YPt (space group Pm-3m) was studied in r²SCAN, where its theoretical density equals 11.17 g/cm^3, its energy relative to competing phases equals 77 meV/atom, its cohesive energy of the solid equals 6.18 eV/atom and its Fermi-level density of states equals 0.50 per eV per atom.
K2HgFe2O5 (space group P2/c) was studied in r2SCAN+U, where its theoretical density equals 4.52 g/cm^3 and its energy relative to competing phases equals 61 meV/atom.
Within GGA-PBEsol, ordered Sn0.5Si0.5O2 (space group I4_1md) is found to have an average electronic part of the relative permittivity of 4.024, a n∞ (orientational average) of 2.006 and a birefringence n∥ − n⊥ relative to the optic axis of 0.080.
antimony sesquioxide (space group Pccn) was studied in HSE, where its computed smallest direct band-gap energy Eg,dir equals 2.91 eV. When Sb2O3 (Pccn) is measured, the optical gap is 3.32 eV (taking the transition as direct, at an unstated temperature, by diffuse reflectance, on a powder).
Within GGA-PBEsol, tungsten monohydride (space group P6_3/mmc) is found to have an electrical resistivity at 300 K of 16.2 micro-ohm cm.
rutile tin(IV) oxide (space group P4_2/mnm) was studied in GGA-PBEsol, where its minimum optical phonon frequency ω_min at the Γ point (imaginary modes negative) equals 102.9 1/cm, its average lattice thermal conductivity at 300 K equals 38.61 W/m-K, its phonon thermal conductivity perpendicular to the c-axis at 300 K equals 32.41 W/m-K, its c-axis κ_lat at 300 K equals 50.99 W/m-K and its mean phonon thermal conductivity κph at 300 K, excluding phonon-isotope scattering equals 40.69 W/m-K. When SnO2 (P42/mnm) is measured, the thermal conductivity is 0.302 W/(cm K), or 30.2 W/(m K) (ceramic, 310.5 K, 98 wt% SnO2, bulk density 6.56 g/cm3), the thermal conductivity is 55 W/(m K) (rutile, in the basal plane) and the thermal conductivity is 51.4 W/(m K) (tetragonal, single crystal, along c, 298 K, laser flash).
Within PET-MAD-S 1.6+D3(BJ) (machine-learned potential), a two-dimensional structure of SnPtS2Se2 (space group C2/m) (N = 2 layers) is found to have a cleavage energy of 0.34 J m-2.
Within GGA-PBEsol, Cu3Au-type HfIr3 (under biaxial strain of +1.2% in the (001) plane) is found to have a D(E) averaged from about 0.2 eV below to about 0.2 eV above EF of 0.682 states/eV per atom, an average Fermi velocity of 5.075 10⁵ m/s, an unscreened plasma energy averaged over polarisation directions of 6.099 eV, an in-plane Drude plasma frequency of 6.013 eV, an intraband plasma frequency ωp (E ∥ c) of 6.266 eV and a direction-averaged ρλ of 7.911 10⁻¹⁶ Ω m².
Within GGA-PBE, rock-salt SnS (space group Fm-3m) is found to have a Voigt–Reuss–Hill shear modulus of 31.34 GPa, an isotropic Young's modulus in the Voigt–Reuss–Hill (VRH) scheme of 78.95 GPa, a c11 of 132.1 GPa, a c12 of 16.14 GPa, a c44 of 20.23 GPa and a Poisson's ratio from the Hill-averaged bulk and shear moduli of 0.260. In the lab, SnS (Pnma) shows a shear modulus of 14.5 GPa (ultrasonic pulse echo), a Young's modulus of 39.6 GPa (ultrasonic pulse echo) and a Poisson's ratio of 0.37 (ultrasonic pulse echo).
ScCu2Ge2 (space group I4/mmm) was studied in r²SCAN, where its E_form equals -0.40 eV/atom.
Li6Zr2O7 (space group C2/c) was studied in r²SCAN, where its theoretical density equals 3.57 g/cm^3, its energy relative to competing phases equals -14 meV/atom and its cohesive energy of the solid equals 5.49 eV/atom.
Within an optimally tuned hybrid, lithium beryllium phosphate (space group I-4) is found to have a computed bandgap energy of 10.85 eV.
Within r²SCAN, LiGaSi2O6 (space group C2) is found to have a volume of 13.1 A^3/atom. Measurements on LiGaSi2O6 (P21/c) find a volume of 10.03 Å³/atom (125 K, diffraction).
gamma-CuTi-type TiAg was studied in PBE+rVV10L, where its volume equals 17.2 A^3/atom. Measurements on TiAg (P4/mmm) find a volume of 17.17 Å³/atom (diffraction).
Within GGA-PBE, a neutral nitrogen vacancy defect (VN) (site 3 of 8) in ordered Ge0.5Si2.5N4 (space group Pm) (28-atom supercell, referenced to the pure elements) (remark: doubtful) is found to have an E_f of 4.24 eV.
Within r²SCAN, ScTiN2 (space group P4/mmm) is found to have a width of the transparency window above the lowest plasmon of 0.00 eV, a hyperbolic window width ΔE of 0.00 eV, a chroma √(a*² + b*²) of 9, a CIE L* of 49, a CIELAB a* of 6 and a CIELAB yellow-blue coordinate b* of -6.
YScAl2N4 (space group R-3m) was studied in GGA-PBEsol (remark: without LO-TO splitting), where its ω_max(Γ) equals 710 1/cm.
Cs2LuAuI6 (space group Fm-3m) was studied in r2SCAN+rVV10, where its volume equals 41.7 A^3/atom.
Within WC, α-ditantalum carbide (under biaxial strain of -1.2% in the (0001) plane) (remark: doubtful) is found to have an average Fermi velocity of 4.116 10⁵ m/s.
RuIrGeTi (space group P4mm) was studied in GGA-PBEsol, where its ρλ figure of merit for basal-plane transport equals 9.025 10⁻¹⁶ Ω m² and its c-axis resistivity scaling figure of merit (ρ0λ) equals 28.88 10⁻¹⁶ Ω m².
Within r²SCAN, silver plumbite (space group C2/c) is found to have a modulus of rigidity of 16 GPa and a Young's modulus of elasticity of 43 GPa.
Within r2SCAN+U, szomolnokite (FeSO4·H2O) (space group C2/c) is found to have a theoretical density of 3.07 g/cm^3 and an energy relative to competing phases of -20 meV/atom. In experiments on it, the density is 2.97 g/cm³ (szomolnokite, 298 K).
Within r²SCAN, MoCoSi (space group Pnma) is found to have a theoretical density of 8.13 g/cm^3, a cohesive energy of the solid of 5.41 eV/atom and a Fermi-level density of states of 0.52 per eV per atom.
Within r²SCAN, HgMoO4 (space group C2/c) is found to have a theoretical density of 7.24 g/cm^3, an energy relative to competing phases of -63 meV/atom and a cohesive energy of the solid of 4.49 eV/atom.